Simulation summary

tetragonal PaPbSb (P4/nmm, tetragonal) | PBEsol, fully quasi-harmonic | fully quasi-harmonic average linear thermal expansivity at 300 K using the PBEsol functional: 11.9 ppm/K
monoclinic PbYCl5 (Cc, monoclinic) | r2SCAN+rVV10 | ΔEf: -2.15 eV per atom
Hf3S5Se (P3m1), neutral Se vacancy, 36-atom cell | PBE+D3(BJ) (remark: doubtful: the moment doesn't fit the electron count, so bands are partly filled on this k-mesh) | computed maximum gap around the Fermi energy: 0.375 eV | computed electronic gap between occupied and empty levels: 0.000 eV; vs experimental value: undoped Hf3S5Se (alloy, P-3m1): band gap = 1.73 eV (300 K, optical absorption edge)
rhombohedral LaNdBi2 (R-3m, rhombohedral) | PET-OMat-S (machine-learned potential) | minimum optical phonon frequency ω_min at the Γ point (imaginary modes negative): 79.61 cm-1
monoclinic KSbTe2 (C2/c, monoclinic) | r2SCAN+rVV10 | ΔEf: -0.59 eV per atom
hexagonal HfTaCu2 (P-6m2, hexagonal) | DFT-PBEsol | orientationally averaged ρλ figure of merit: 10.10 10⁻¹⁶ Ω m² | ρλ figure of merit for basal-plane transport: 9.987 10⁻¹⁶ Ω m² | ρλ product along [001]: 10.32 10⁻¹⁶ Ω m² | Poisson's ratio (Hill): 0.378 | isotropic aggregate VP: 3.892 km s⁻¹ | aggregate shear-wave velocity VS: 1.724 km s⁻¹
A15 Mo3Ge | DFT-r2SCAN | density of states within about 0.4 eV of the Fermi energy: 0.484 states/eV per atom
cubic MgRu2 (Fd-3m, cubic) | DFT-PBEsol | minimum optical phonon frequency ω_min at the Γ point (imaginary modes negative): -90.32 cm-1
orthorhombic MnNiF4 (Cmmm, orthorhombic), Bi on the Ni site (BiNi), substituted fraction x = 1/4 | DFT-PBEsol | computed maximum gap around the Fermi energy: 0.643 eV | computed electronic gap between occupied and empty levels: 0.000 eV
trigonal Y2TcH6 (P-3m1, trigonal) | DFT-PBEsol | mean atomic volume: 9.6 Å³ per atom
tetragonal TaNb2O3 (P4_2/mmc, tetragonal) | DFT-r2SCAN | computed energy gap: 0.00 eV
rhombohedral Hf2In2CCl2 (R-3m, rhombohedral) | r2SCAN+rVV10 | mean atomic volume: 21.8 Å³ per atom
Li4CuCl5 (Cmmm) | r2SCAN+rVV10, averaged at 300 K | average effective mass of holes: 1.01 m0
rhombohedral ZrNb2B6 (R-3m, rhombohedral) | PET-OMAD-S (machine-learned potential) | aggregate shear-wave velocity VS: 5.391 km s⁻¹ | Debye temperature ΘD from the average sound velocity: 839.4 K
tetragonal Ti2MoCN2 (I4mm, tetragonal) | PET-OMat-S (machine-learned potential) | GH: 144.2 GPa | isotropic Young's modulus in the Voigt–Reuss–Hill (VRH) scheme: 367.9 GPa | elastic stiffness c11: 489.1 GPa | elastic stiffness c12: 233.4 GPa | elastic stiffness c13: 136.4 GPa | elastic stiffness c33: 481.4 GPa
tetragonal WMn2Co4Ge (P4/mmm, tetragonal), double counting: fixed, kelvin: 600 | PBEsol+DMFT at 600 K with a fixed double counting, paramagnetic | paramagnetic DMFT band gap: 0.0 eV | DMFT long-time local moment along one axis in the paramagnetic state, maximum over sites: 3.5 μ_B | maximum root-mean-square z component of the instantaneous local moment in DMFT: 3.65 μ_B
AgAuS (Cmme) | DFT-r2SCAN | mass per unit volume: 7.43 g/cm3 | decomposition energy ΔEd (compound minus competing phases): 13 meV atom⁻¹ | cohesive energy: 3.18 eV per atom; vs experimental value: AgAuS (petrovskaite): density = 9.44 g/cm³ (X-ray density)
Cu3AlIn2O6 (C2/m) | DFT-PBEsol | mass per unit volume: 6.091 g/cm3 | nearest-neighbor distance averaged over all atoms: 1.899 angstrom | a-axis length: 5.466 angstrom | unit-cell edge length b: 9.486 angstrom | c-axis length: 6.005 angstrom | conventional unit-cell parameter β: 107.9 deg
Re3SnAs3P3 (Fmm2) | r2SCAN+rVV10 | mass per unit volume: 10.17 g/cm3 | decomposition energy ΔEd (compound minus competing phases): 65 meV atom⁻¹ | cohesive energy: 4.94 eV per atom
Pt2Si (I4/mmm), +3% biaxial strain in the (001) plane | PW91 | density of states within about 0.2 eV of the Fermi energy: 0.472 states/eV per atom | average Fermi velocity: 5.975 10⁵ m/s
high-temperature lanthanum borate | DFT-r2SCAN | bulk elastic modulus: 110 GPa
hexagonal Sc2Fe3Os (P6_3/mmc, hexagonal) | DFT-r2SCAN | mass per unit volume: 8.20 g/cm3 | decomposition energy ΔEd (compound minus competing phases): 19 meV atom⁻¹ | cohesive energy: 5.29 eV per atom | electronic density of states at the Fermi level N(EF): 0.34 per eV per atom
orthorhombic Bi2O2BrCl (Imma, orthorhombic), sheet, 2 monolayers | MACE-MPA-0+D3(BJ) (machine-learned potential) | cleavage energy Ecl: 0.33 J/m^2
BiScWO6 (P3) | DFT-r2SCAN | computed energy gap: 2.48 eV